Computed values

crystal & space group & theory & formation energy from the elements [eV per atom] & measured \\
\hline
CuCrO4 & P-1 & r²SCAN+U+rVV10 & -1.3 & - \\
polar orthorhombic HfO$_{2}$ & Pca2$_{1}$, #29 & HSE & -3.6 & HfO2 (P21/c): formation enthalpy = -1145 kJ/mol, or -3.955 eV/atom (298 K, Barin thermochemical tables) \\
MnCu$_{4}$Cl$_{6}$F & F$\bar{4}$3m, #216 & r²SCAN+U & -1.0 & - \\
LuFrSe$_{2}$ & R$\bar{3}$m, #166 & r²SCAN+SOC & -1.9 & - \\